First-principles data

## copper zinc indium selenide (CuZn2InSe4) in I-42m
HSE06 with spin–orbit coupling results
intrinsic carrier density at 900 K: 4.7e+15 per cm³

## niobium molybdenum nitride (Nb3MoN4) in P-6m2
r²SCAN results
volume: 10.7 Å³ per atom

## Pd-Cu-Al compound Pd4CuAl in C2/m
r²SCAN results
volume-normalized absorption cross section of a small nanosphere in water (400–700 nm): 21 μm²/μm³
volume-normalized absorption cross section of a small nanosphere in water (700–1350 nm): 5.0 μm²/μm³

## potassium cadmium plutonium oxide (K4CdPu3O12) in Im-3m
r²SCAN results
shortest Pu–O distance: 1.92 angstrom
shortest Cd–O distance: 2.31 angstrom
shortest K–O distance: 3.00 angstrom

## P6_3/mmc trititanium aluminide (10-10)/Fm-3m magnesium oxide (100)
r2SCAN+rVV10 results
smallest cross-interface atomic separation: 2.09 angstrom
interfacial dipole energy: 1.98 eV

## hafnium ruthenium silicide (Hf4Ru7Si6) in Im-3m
r²SCAN results
ħω_p (intraband, unscreened): 1.29 eV
ħω of the lowest plasmon: 21.05 eV
opaque-surface solar absorptance α_sol: 48 %
luminous transmittance T_lum for a 10 nm thin film: 13 %
average interband dielectric loss factor ε″ over the 800–2500 nm band: 29

## V-Mo-Fe compound VMoFe2 in P4/mmm
r2SCAN with spin–orbit coupling results
μ_orb of V (spins ∥ c): -0.021 Bohr magnetons
μ_orb of Fe (spins ∥ c): 0.049 Bohr magnetons
μ_orb of V (spins ∥ a): -0.027 Bohr magnetons
μ_orb of Fe (spins ∥ a): 0.049 Bohr magnetons

## scandium iodide (ScI3) in P6_3/m, P63 before optimization
HSE06+D3 results
volume: 45.1 Å³ per atom

## Zn2Ge2AsP3 in C2, H at an interstitial site (H_{i}), growth conditions giving the lowest defect formation energy
r2SCAN with HSE06 band edges results
defect formation energy E^f for a mid-gap Fermi level: 1.84 eV

## C10H12CdO8 in C2/c
r2SCAN+rVV10 results
modulus of rigidity (G): 8.8 GPa
modulus of elasticity: 23.2 GPa
negative ratio of transverse to axial strain: 0.32
mass density: 2.21 g/cm^3
B: 20.8 GPa
universal elastic anisotropy index: 1.7

## rock-salt CaSe
PBE+D3 results
second-order elastic constant C33: 124 GPa
second-order elastic constant C44: 27.3 GPa
second-order elastic constant C66: 27.3 GPa

## ZrTiMo2Mg2C2 in P3m1, superlattice, 1/1 stacking
HSE12 results
D(E) averaged from about 0.4 eV below to about 0.4 eV above E_F: 0.478 states/eV per atom

## (110) KNa2BN2 surface in I4/mmm, terminated by a half layer of Na, with KBN2 beneath, from the bulk band edges
HSE06 results
surface ionization potential: 2.32 eV

## strontium scandium zirconium oxide (Sr7Sc6ZrO18) in R-3
HSE06 results
theoretical lowest direct bandgap: 4.96 eV

## barium bismuth fluoride (BaBi2F11) in Ibam
r²SCAN results
N(E_F) including spin-orbit coupling: 0.25 per eV per atom

## C10H12N2O3 in P2_1
r2SCAN+rVV10 results
convex hull distance ΔE_hull: 133 meV per atom
cohesive energy E_c: 4.90 eV/atom
mass density: 1.33 g/cm^3

## Bi2Se3 in P21/m, at 300 K
r2SCAN+rVV10 results
median v_g (heat carriers, highest-κ direction): 1.2 km/s
median τ_ph (heat carriers, highest-κ direction): 18 ps

## A15 Mo3Ir
PBEsol results
incompressibility: 306 GPa

## Cr-Mn-Be-Al compound CrMnBeAl in F-43m
r²SCAN results
net magnetic moment μ: 0.00 μB per atom

## SnNb(PO4)2 in C2/m
r2SCAN shifted to the HSE06 gap results
theoretical blueshift of the absorption onset from the bandgap: 0.12 eV
direct absorption onset at α = 10 μm⁻¹: 3.37 eV
linear absorption coefficient (direct transitions, 589 nm): 0.00 per μm
ideal PCE at 0.5 μm absorber thickness (direct transitions only): 6.7 %

## (20-1) GeSeS surface in Cc
r²SCAN results
E_surf: 0.21 J/m²

## orthorhombic CuGeO3 in Pmma
PBEsol+DMFT results
remark: not the ground state
largest persistent d-electron local moment in the paramagnet: 0.889 Bohr magnetons
highest instantaneous on-site magnetic moment of the d electrons: 0.954 Bohr magnetons

## La-Ir-Ga compound La3Ir2Ga3 in C2/m
r²SCAN results
density of states at the Fermi level: 0.41 per eV per atom

## InNbO4 in P2/c
PBE results
volume: 12.5 Å³ per atom
expt.: volume 11.96 Å³/atom (diffraction)